{"compound": "ZnMn2O4 (zinc manganese oxide)", "space_group": "I41/amd, No. 141", "method": "r2SCAN+U", "energy above the convex hull [meV/atom]": 0.0, "ρ [g/cm^3]": 5.24, "measured": "density = 5.18 g/cm³ (hetaerolite, tetragonal, specific gravity of mineral)"}
{"compound": "ZrTiO4", "space_group": "P-421m", "system": "(100) surface, 9.4 Å film", "method": "DFT (PBEsol)", "surface electron affinity (EA) [eV]": 4.5}
{"compound": "LiYF4", "space_group": "I41/a", "method": "r2SCAN+rVV10", "v_L [km s⁻¹]": 5.77, "speed of sound (shear) [km s⁻¹]": 2.86, "θ_D [K]": 416}
{"compound": "Y-Co compound Y3Co8", "space_group": "Im-3m, No. 229", "method": "r2SCAN + SOC", "spin-only magnetisation [T]": 0.82}
{"compound": "NpLiSbS4", "space_group": "Imma, No. 74", "method": "r2SCAN+rVV10", "average atomic basin volume of lithium from Bader analysis [Å³]": 4.2, "average atomic basin volume of neptunium from Bader analysis [Å³]": 19.1, "average atomic basin volume of antimony from Bader analysis [Å³]": 19.8, "average atomic basin volume of sulfur from Bader analysis [Å³]": 32.6}
{"compound": "V12AuSi3", "space_group": "Pmmm", "method": "DFT (r2SCAN)", "shear modulus of elasticity [GPa]": 87.0, "Young's modulus E [GPa]": 225, "Poisson's ratio σ": 0.29, "ρ [g/cm^3]": 7.01, "B [GPa]": 178, "universal anisotropy": 0.04}
{"compound": "Th2Zn2Te", "space_group": "R-3m", "system": "start: PBEsol", "method": "G0W0 from PBEsol", "inelastic lifetime τ of 2 eV electrons from PBEsol-based G0W0 [fs]": 6.7, "electron IMFP at 2 eV from PBEsol-based G0W0 [nm]": 0.5, "PBEsol+G0W0 quasiparticle lifetime of holes 2 eV below the Fermi level [fs]": 2.2, "PBEsol+G₀W₀ inelastic mean free path (IMFP) of 2 eV holes [nm]": 1.07, "electron IMFP at 5 eV from PBEsol-based G0W0 [nm]": 0.3}
{"compound": "cubic SrTiO3", "space_group": "Pm-3m", "system": "N on O's site", "method": "r2SCAN with HSE06 band edges", "remark": "The perfect crystal gains by a distortion that a defect or a carrier set off in another calculation, so it is probably unstable at 0 K, and these numbers are for the undistorted form", "photoluminescence linewidth at room temperature for recombination of a conduction-band electron with the defect in charge state 0 [eV]": 0.66}
{"compound": "rutile ZnF2", "space_group": "P42/mnm", "system": "interstitial Li", "method": "r2SCAN with HSE06 band edges", "(0/+) donor level above the valence band [eV]": 6.04, "(0/+) donor level below the conduction band [eV]": 0.11}
{"compound": "marcasite-type RuTe2", "space_group": "Pnnm", "system": "holes", "method": "r2SCAN + SOC", "remark": "The undoped crystal's own electrons and holes change the coefficient by 10 μV/K or more up to 10¹⁸ per cm³ at 600 K and up to 10¹⁹ at 900 K, and the second set's often at heavier doping and lower temperature too. Those values hang on the gap, and on giving electrons and holes the same relaxation time. r2SCAN usually makes a gap too narrow. HSE06 gives these bands a gap of 0.97 eV", "maximum PF/τ at 600 K with a Seebeck coefficient of at least 100 μV/K in magnitude [×10¹⁰ W/(m K² s)]": 14}
{"compound": "Sr2CN2Cl2", "space_group": "C2/m, No. 12", "system": "interstitial hydrogen, in the growth that favours it most", "method": "r2SCAN with HSE06 band edges", "formation energy (charge +1, Fermi level at VBM) [eV]": -0.85, "formation energy (charge 0, Fermi level at VBM) [eV]": 2.80, "formation energy (charge -1, Fermi level at VBM) [eV]": 5.29}
{"compound": "c-Zr3N4", "space_group": "I-43d, No. 220", "method": "DFT (PBEsol)", "G_Hill [GPa]": 142.1, "Young's modulus (Voigt–Reuss–Hill average) [GPa]": 357.3, "elastic modulus C11 [GPa]": 436.4, "elastic modulus C12 [GPa]": 150.1, "elastic modulus C44 [GPa]": 141.3, "ν (Hill average)": 0.258, "measured": "Zr3N4 (Pnma): Young's modulus = 171.5 GPa (film, mean of five paired hardness and modulus readings)"}
{"compound": "beta-HgS", "space_group": "F-43m", "system": "Ag on Hg's site", "method": "r2SCAN+rVV10 with HSE06 band edges", "no. of unpaired electrons for defect charge 0": 1, "no. of unpaired electrons for defect charge -1": 0.00}
{"compound": "BaGeSi3O9", "space_group": "P-6c2, No. 188", "method": "DFT (r2SCAN)", "largest linear electro-optic coefficient [pm/V]": 1.14, "largest product of the cubed refractive index and the Pockels coefficient [pm/V]": 5.37, "highest n³r normalized by the relative permittivity in the field direction [pm/V]": 0.71}
{"compound": "GaBiSe2 (gallium bismuth selenide)", "space_group": "R-3m, No. 166", "method": "DFT (r2SCAN)", "cell volume per atom [Å³ per atom]": 26}
{"compound": "Li2NaI2Br", "space_group": "Cmc21, No. 36", "method": "r2SCAN+rVV10", "computed smallest valence-to-conduction band separation at the same k-point [eV]": 4.65, "bandgap calculated with spin–orbit coupling (SOC) [eV]": 4.36}